Calculated properties

LaAu3Sc4O12 (Im-3) | DFT-r2SCAN | B/G ratio 2.07 | longitudinal acoustic velocity 6.40 km/s | transverse wave speed cT 3.47 km/s | Debye-averaged speed of sound 3.87 km/s | TD 502 K | minimum lattice contribution to the thermal conductivity 1.4 W m-1 K-1
Ca₂Fe₃CoSi₄ (C222, #21) | rVV10 | DOS near EF (about ±0.4 eV) 0.788 states/eV per atom | degree of spin polarisation around EF -18.93 % | largest local spin magnetic moment μ_spin 0.684 μ_B | CaFe₂Si₂–CaCo₂Si₂ mixing energy (I4/mmm endmembers as reference) -4.715 meV atom⁻¹
SrAlO(BO₃) (Pccn, #56) | DFT-r2SCAN | high-frequency edge of the phonon DOS 1411 cm-1 | maximum longitudinal phonon frequency at the Gamma point 1411 cm-1 | arithmetic mean of the phonon frequencies 499 cm-1 | Debye temperature from the mean phonon frequency 957 K | largest phonon DOS gap 237 cm-1 | E_ZPE 92.7 meV atom⁻¹
(101) La₂Zr₂O₅Te₂ surface (I4/mmm, #139), thickness t = 12.2 Å | DFT-HSE06 | average distance from each atom to its closest neighbor 2.287 Å | separation of the film's two opposite outermost atomic planes 11.26 Å | shortest interatomic contact 1.893 Å
hcp Re (P63/mmc) | rVV10 | mean atomic volume 15.4 Å³ per atom; vs lab value: volume = 14.71 Å³/atom (diffraction)
LiH₄IO₆·H₂O (P1̄, #2) | r²SCAN+rVV10 | rate of change of the band gap with pressure 10.0 meV/GPa | calculated band-gap deformation potential dE_g/d ln V -0.34 eV | calculated change in the smallest direct energy gap per unit volumetric strain -0.34 eV | bulk modulus B 33.8 GPa
Pnma TiSi(001) on I4̄2d ZnSnSb₂(101) | r²SCAN+rVV10 (remark: this method failed a lab check: work of separation) | interface separation energy 1.50 J m⁻²
NiSi₂(111) contact to Si(111) in the type-A epitaxial orientation, with arsenic substituted for silicon at the interface, 1.95 × 10¹⁴ atoms per square centimeter | DFT-r2SCAN (remark: an idealized interface; this method failed its lab check) | E_seg (from bulk Si) -0.43 eV | interfacial segregation energy relative to bulk NiSi₂ -0.87 eV | transfer energy from bulk Si to bulk NiSi₂ 0.44 eV
(010) Mg₂PdO₄ surface (Cmmm, #65), O termination above 2 Mg, from the bulk band edges | DFT-HSE06 | surface electron affinity χ 3.37 eV
low clinoenstatite MgSiO₃, Mg vacancy (VMg), 4e site (0.24, 0.01, 0.46) | r²SCAN with HSE06 band edges | ZPL (e⁻ capture at q = -1) 3.85 eV | reorganization energy for electron capture by the q = -1 defect 1.42 eV | average phonon energy for electron capture in charge state -1 86 meV | Huang–Rhys factor (lower bound) for electron capture in the -1 charge state 16.4 | classical energy barrier to non-radiative electron capture by the defect in charge state -1 1.04 eV | emission peak energy for radiative electron capture in charge state -1 2.43 eV
HfTaSe (P4/nmm) | r²SCAN+rVV10 (remark: metallic, and in good metals electrons carry most of the heat) | B/G ratio 1.47 | longitudinal acoustic velocity 3.50 km/s | transverse wave speed cT 2.09 km/s | Debye-averaged speed of sound 2.31 km/s | TD 254 K | minimum lattice contribution to the thermal conductivity 0.58 W m-1 K-1
Sr₄PtO₆ (R3̄c, #167) | DFT-r2SCAN | high-frequency edge of the phonon DOS 579 cm-1 | maximum longitudinal phonon frequency at the Gamma point 579 cm-1 | arithmetic mean of the phonon frequencies 279 cm-1 | Debye temperature from the mean phonon frequency 536 K | largest phonon DOS gap 21 cm-1 | E_ZPE 51.9 meV atom⁻¹
Mg₃FeGe₂O₈ (Pmc2₁, #26) | r²SCAN+U, with HSE06's ε∞ | ε(0) 7.9
Sc₃Mo₄ (R3̄m, #166) | DFT-r2SCAN (remark: the magnetic order is undecided) | net magnetization 0.15 μB per atom
YZn6Sb (P4/mmm) | DFT-PBEsol | bulk modulus 69 GPa
Mo2RuNi (I4/mmm) | optPBE-vdW | mean atomic volume 14.1 Å³ per atom
CrVO4-type FeVO₄ | DFT-r2SCAN | shear modulus G 56 GPa | Young's modulus 141 GPa
HfSi2O6 (C2/c) | DFT-r2SCAN | high-frequency edge of the phonon DOS 1195 cm-1 | maximum longitudinal phonon frequency at the Gamma point 1195 cm-1 | arithmetic mean of the phonon frequencies 498 cm-1 | Debye temperature from the mean phonon frequency 955 K | largest phonon DOS gap 0 cm-1 | E_ZPE 92.6 meV atom⁻¹
Sr₃SnN (Cmmm, #65) | r²SCAN+rVV10 | solar energy absorption of an opaque layer 64 % | visible light transmittance of a 10 nm film 37 % | spectral width of the hyperbolic regime 0.00 eV | average interband contribution to Im(ε) in the 800–2500 nm range 5.6
cubic InN, +0.8% (001) biaxial strain | DFT-PBEsol | energy relative to the unstrained structure 0.645 meV atom⁻¹ | average in-plane stress (σxx + σyy)/2 (tensile > 0) 0.990 GPa
Cs₂RbScF₆ (Fm3̄m, #225) | DFT-PBEsol (remark: without LO-TO splitting) | highest-frequency Γ mode without LO–TO splitting 506 cm-1
LiLuF₄ (I4₁/a, #88) | DFT-PBEsol | isotropic modulus of rigidity 34.3 GPa | isotropic Young's modulus 91.1 GPa | isotropic transverse contraction ratio 0.329 | c11 132 GPa | c12 56.0 GPa | c13 65.0 GPa
P6₃mc GaN(0001)A on Pnma Li₃PO₄(101) | r²SCAN+rVV10 with HSE06 band edges | Ev(GaN) - Ev(Li₃PO₄) 2.27 eV | Ec(GaN) - Ec(Li₃PO₄) -2.49 eV
Ba₂SrY₂Cu₂PtO₁₀ (C2/m, #12) | Boltzmann equation in the hybrid HSE06 | relative weight of the Wigner coherence term in κ_lat at 300 K (BTE with the HSE06 hybrid functional) 12.36 % | mean relative phonon linewidth at 300 K (BTE, HSE06) 2.27 %